Computed values

| compound | symmetry | case | experimental value | theory | remark | result |
|---|---|---|---|---|---|---|
| glassy Y–O (40 at.% Y and 60 at.% O) | - | B in an interstitial position (B_i), mean of the individual site values | - | HSE06 | this method missed its lab check; a learned potential made the glass | vertical level above valence band (charge +1 to +2) 1.28 eV; vertical level below conduction band (charge +1 to +2) 3.92 eV |
| zirconium vanadium boride Zr2VB2 | P4/mbm | plane: (0 0 1), along: 1 0 0 | - | r2SCAN | - | ideal shear strength of the (001) planes along a 24.4 GPa |
| manganese iron niobium oxide Mn3FeNb8O24 | P2 | - | - | r²SCAN+U | - | site moments (Fe) -3.49 μB |
| C6H6OS4 | Cc | - | - | HSE06 | - | computed least direct gap 3.85 eV; computed band gap with spin-orbit coupling 3.67 eV |
| rubidium sodium lead fluoride Rb3Na2PbF9 | P-3m1 | - | - | r2SCAN | - | distance to the next valence band 0.00 eV |
| CdGeP1.25As0.75 | I-42d | random alloy | - | HSE06 | - | computed band gap with spin-orbit coupling 1.22 eV; computed gap bowing 0.20 eV |
| Sr-Mn-Al compound SrMn3Al9 | C2/m | - | - | r2SCAN | - | mean Bader charge (Sr) 1.24 e; mean Bader charge (Mn) -0.84 e; mean Bader charge (Al) 0.14 e |
| Ti-Cu-Ga compound Ti3CuGa3 | C2/m | - | - | r2SCAN | - | nearest neighbours (Cu–Ga) 2.40 Å; nearest neighbours (Ga–Ga) 2.50 Å; nearest neighbours (Ti–Ga) 2.65 Å; nearest neighbours (Ti–Cu) 2.68 Å |
| Co-Pt-Ni compound CoPt2Ni4 | R3m | (11-20) slab, d_slab = 6.5 Å | - | PBEsol | - | net magnetic moment 0.80 μB/atom |
| Al8Ag2Ni2W3Ru | Fmmm | - | - | HSE06 | - | volume 14.4 Å³/atom |
| BiOBr/PtSTe heterobilayer | - | - | - | r²SCAN+rVV10 with HSE06 band edges | - | electron barrier from the lower sheet into the upper -1.10 eV |
| calcium titanium silicate | C2/c | Si monovacancy (V_Si) | - | r²SCAN with HSE06 band edges | further charges may be stable | transition level above valence band (+4/+2) 1.41 eV; transition level below conduction band (+4/+2) 3.28 eV; transition level above valence band (+2/+1) 1.83 eV; transition level below conduction band (+2/+1) 2.86 eV; transition level above valence band (+1/-2) 2.04 eV; transition level below conduction band (+1/-2) 2.65 eV |
| BaRh2In2 | I4/mmm | - | - | r2SCAN | - | unscreened plasma energy of free electrons 2.20 eV; lowest plasmon 10.93 eV; plasmonic quality −ε1/ε2 at 633 nm 0.43; sunlight absorbed by an opaque piece 40 %; daylight through a 10 nm film 32 %; width of hyperbolic range 0.00 eV |
| Ti-Rh-Sn compound Ti2Rh2Sn | P4/mbm | - | - | r2SCAN | - | electrons per atom (filled shells, Ti 3d) 2.8; band centre from the Fermi level (filled shells, Ti 3d) -2.35 eV; electrons per atom (filled shells, Rh 4d) 8.3; band centre from the Fermi level (filled shells, Rh 4d) -3.15 eV; electrons per atom (filled shells, Sn 5s) 1.4; band centre from the Fermi level (filled shells, Sn 5s) -8.12 eV |
| Sn2Cd2SbP3 | C2 | - | - | r²SCAN + spin-orbit coupling | The undoped crystal's own electrons and holes change the coefficient by 10 μV/K or more up to 10¹⁸ per cm³ at 600 K and up to 10¹⁹ at 900 K, and the second set's often at heavier doping and lower temperature too. Those values, of which some even have their sign reversed, hang on the gap, and on giving electrons and holes the same relaxation time. r2SCAN usually makes a gap too narrow. HSE06 gives these bands a gap of 0.79 eV | undoped conductivity over relaxation time (best conducting, 300 K) 0.00020 ×10¹⁸ per Ω m s; undoped conductivity over relaxation time (best conducting, 600 K) 0.043 ×10¹⁸ per Ω m s; undoped conductivity over relaxation time (best conducting, 900 K) 0.33 ×10¹⁸ per Ω m s; undoped conductivity over relaxation time (second, 300 K) 0.00017 ×10¹⁸ per Ω m s; undoped conductivity over relaxation time (second, 600 K) 0.038 ×10¹⁸ per Ω m s; undoped conductivity over relaxation time (second, 900 K) 0.29 ×10¹⁸ per Ω m s |
| Fr3Ag3Bi2 | R-3m | - | - | r²SCAN+rVV10 | - | computed band gap 1.25 eV |
| Fe2Ge3O8 | C2/m | at 300 K | - | r²SCAN+U | - | frequency below which heat is carried (50%) 70 cm-1; frequency below which heat is carried (90%) 181 cm-1 |
| SrCuO2 | Cmcm | at 5 GPa | SrCuO2 (Cmcm) at ambient pressure: highest zone-centre phonon 580 cm⁻¹ (single crystal, polarized far-infrared reflectivity fit) | r2SCAN | without LO-TO splitting | highest zone-center phonon frequency 594 cm-1 |
| Hf-Co-Ru-Ga compound HfCoRuGa | F-43m | - | - | r2SCAN | - | interband ε2 (0.5 eV) 23; interband ε2 (0.75 eV) 26; interband ε2 (1 eV) 32; interband ε2 (1.25 eV) 30; interband ε2 (1.5 eV) 30; interband ε2 (2 eV) 19 |
| copper aluminum gallium oxide CuAlGaO4 | Imma | - | - | SOGGA | doubtful: the cell and its end members may not have kept one structure | energy of mixing from CuAl2O4 and CuGa2O4 in the Fd-3m structure 4.672 meV/atom |
| yttrium chromium manganese silicide YCrMnSi2 | I-4m2 | - | - | r2SCAN | - | permittivity at 633 nm (ε1) 9.5; permittivity at 633 nm (ε2) 21 |
| calcium yttrium magnesium oxide CaY2MgO | P4/mmm | - | - | r2SCAN | - | absorption of a small sphere in water (400 to 700 nm) 22 μm²/μm³; absorption of a small sphere in water (700 to 1350 nm) 7.8 μm²/μm³ |
| rubidium silver iridium chloride RbAg2IrCl6 | R-3 | - | - | r²SCAN+rVV10 | - | distance to the next valence band 0.00 eV |
| Al4SnO7 | Pmn21 | (100) surface, ending in SnO over AlO, from the bulk band edges | - | r2SCAN | - | surface ionization energy 6.14 eV |
| R32 Ni3S2(10-11) on top of F-43m BN(100) | - | - | - | r²SCAN+rVV10 | this method failed a lab check: work of separation | work of separation 1.25 J/m² |
| Rb5SbO4Cl2 | Amm2 | - | - | r²SCAN+rVV10 | - | volume 25.6 Å³/atom |
| V-Cu-Ga compound V2CuGa | Pmmm | - | - | PBEsol | - | bulk modulus 178 GPa |
| C21H21OP | R3 | - | - | r²SCAN+rVV10 | - | nearest neighbours (C–H) 1.08 Å; nearest neighbours (C–C) 1.39 Å; nearest neighbours (P–O) 1.50 Å |
| ZnTe | P63mc | Te on Zn's site, site 2b at 1/3 2/3 0.75, in the growth that favours it most | - | r²SCAN+rVV10 with HSE06 band edges | further charges may be stable | formation energy with Fermi level in mid gap 1.79 eV |
| cobalt ruthenium phosphide CoRuP2 | P21/m | - | - | r2SCAN | - | elastic constant (C46) -20.4 GPa |
| Cs2SiTe4 | C2/m | - | - | r²SCAN+rVV10 | - | band centre from the valence band top (filled shells, Te 5p) -1.72 eV |
| Tb-Ir-Ga compound Tb3Ir3Ga8 | Immm | - | - | r2SCAN | - | plasma frequency 2.88 eV; rms Fermi velocity 3.60 ×10⁵ m/s; resistivity times mean free path 23.4 ×10⁻¹⁶ Ω m²; lowest plasma frequency 2.14 eV; highest plasma frequency 3.24 eV; resistivity times mean free path along best axis 19.7 ×10⁻¹⁶ Ω m² |